Calculated properties

compound, symmetry, case, method, remark, result, measured
Ca2Au4Al3Ge, P-4m2, -, DFT (r2SCAN), -, elastic stiffness C11 126 GPa; elastic stiffness C12 48.7 GPa; elastic stiffness C13 78.8 GPa; elastic stiffness C33 127 GPa; elastic stiffness C44 26.2 GPa; elastic stiffness C66 23.8 GPa, -
SrHfN2, I-42d, -, r2SCAN shifted to the HSE06 gap, -, n∞ 2.32; ion-clamped dielectric constant 5.37; refractive index n (λ = 589 nm) 2.42; double refraction at long wavelengths 0.040; Δn(589 nm) 0.035; Abbe's number 17, -
BaSr3Zr4O12, Pm, "(010) surface plane, outermost layer BaSrO2, subsurface O, from the bulk band edges", DFT (r2SCAN), -, E_vac − E_VBM 4.07 eV, -
ZrNbSi, Pnma, -, DFT (r2SCAN), -, real part of the dielectric constant at a wavelength of 633 nm 3.1; absorptive part ε2 of the complex permittivity for 633 nm light 22, -
CuSn2Te3, Immm, -, DFT (PBEsol), -, DOS near EF (about ±0.2 eV) 0.377 states/eV per atom, -
ThMgHg, P-62m, -, DFT (r2SCAN), -, Th 6d projected DOS at the Fermi level (states/eV per Th atom) 0.35; Th 5f projected DOS at the Fermi level (states/eV per Th atom) 0.12; Hg 5d projected DOS at the Fermi level (states/eV per Hg atom) 0.012, -
A15 V3As, -, -, "Meep, on r2SCAN", -, wire-grid polarizer extinction ratio at 248 nm 29.5 dB; TM transmittance of the wire-grid polarizer at 248 nm 46 %, -
Fr2HfS3, Cmcm, -, r2SCAN+rVV10, -, "hole eff. mass (c direction) 0.27 m_0; mh* (∥ b) 4.4 m_0; a-axis hole mass mh,a 34 m_0", -
Li2MgPb, Fm-3m, -, HSE06 + spin-orbit coupling, -, electrical conductivity per relaxation time σ/τ of the undoped material at 300 K 490 ×10¹⁸ per Ω m s; electrical conductivity per relaxation time σ/τ of the undoped material at 600 K 490 ×10¹⁸ per Ω m s; electrical conductivity per relaxation time σ/τ of the undoped material at 900 K 490 ×10¹⁸ per Ω m s, -
Hf3ZrTi2Au3Cu3, Cmm2, -, BEEF-vdW, -, DOS near EF (about ±0.4 eV) 0.565 states/eV per atom; mixing energy relative to HfTiAuCu and HfZrAuCu in the P4mm structure 8.568 meV/atom, -
CrVO4-type PVO4, Cmcm, up-down-up-down spin configuration, DFT-LDA, -, largest local spin magnetic moment μ_spin 1.729 μB; relative energy (FM start = 0) -17.05 meV per V atom, "PVO4 (Cmcm): ordered moment = 0.8 μB (for V, 2 K, neutron powder diffraction)"
B2 HfOs, -, -, r2SCAN + spin-orbit coupling, "The undoped crystal's own electrons and holes change the coefficient by 10 μV/K or more up to 10²¹ per cm³ at 300 K, up to 10²¹ at 600 K and up to 10²¹ at 900 K, and the second set's often at heavier doping and lower temperature too. Those values hang on the overlap, and on giving electrons and holes the same relaxation time. HSE06 gives these bands no gap", undoped thermopower S at 300 K with relaxation time inversely proportional to the DOS 2 μV/K; undoped thermopower S at 600 K with relaxation time inversely proportional to the DOS 5 μV/K; undoped thermopower S at 900 K with relaxation time inversely proportional to the DOS 7 μV/K, -
amorphous Co73B16Hf6Si5, -, -, DFT (r2SCAN), a learned potential made the glass, volumetric mass density 8.96 g cm⁻³, -
TiNbSnB, P-6m2, -, DFT (r2SCAN), -, reflection dip wavelength λ_dip 700 nm; dip reflectance 46 %, -
tantalum(IV) fluoride (TaF4), I4/mmm, -, HISS+SOC, -, theoretical band-gap energy 0.00 eV, -
Mn2Cu9Sb, P4/mmm, at a pressure of 3 GPa, DFT (PBEsol), -, DOS near EF (about ±0.4 eV) 0.537 states/eV per atom; spin polarization ratio near the Fermi energy -45.25 %; largest local spin magnetic moment μ_spin 3.611 μB, -
Ti3Co, Cmcm, -, DFT (r2SCAN), -, Ti 3d projected DOS at the Fermi level (states/eV per Ti atom) 0.82; Co 3d projected DOS at the Fermi level (states/eV per Co atom) 0.45, -
RbN, C2/m, -, DFT (r2SCAN), -, net spin moment 0.00 μB/atom, -
Nb3MoO8, Cm, "(100) surface plane, outermost layer O, subsurface Nb and, on the other side, outermost layer O, subsurface NbO", DFT (r2SCAN), -, "average surface formation energy 0.96 J m⁻²; average of the principal surface stresses (mean of both faces, tension positive) 0.4 N/m", -
WNi6Al, P4/mmm, -, DFT (r2SCAN), -, mean atomic volume 11.3 Å³/atom, -
bismuth tungsten oxide (Bi2WO6), Aea2, -, GW (G0W0@r2SCAN), -, theoretical band-gap energy 3.67 eV, -
cubic perovskite rubidium lead trichloride, Pm-3m, holes, r2SCAN + spin-orbit coupling, -, maximum PF/τ at 900 K with a Seebeck coefficient of at least 100 μV/K in magnitude 8.3 ×10¹⁰ W/(m K² s), -
MgCdSe2, R3m, -, r2SCAN and r2SCAN+rVV10, -, ion-clamped dielectric constant 5.21; ionic dielectric constant 2.79; real part of the refractive index 2.28; birefringence Δn 0.018; sub-bandgap reflectance 0.153; electronic polarizability αe 15.2 Å³ per formula unit, -
Ca2RhSbO6, P2_1/c, -, DFT (r2SCAN), -, electron DOS effective mass 3.9 m_0; effective density of states in the conduction band at 300 K 1.9e+20 cm^-3; gap to the next-higher conduction band 0.00 eV; effective mass of a hole (m*h) 2.1 m_0; hole DOS effective mass 4.3 m_0; 300 K effective density of valence-band states NV 2.2e+20 cm^-3, -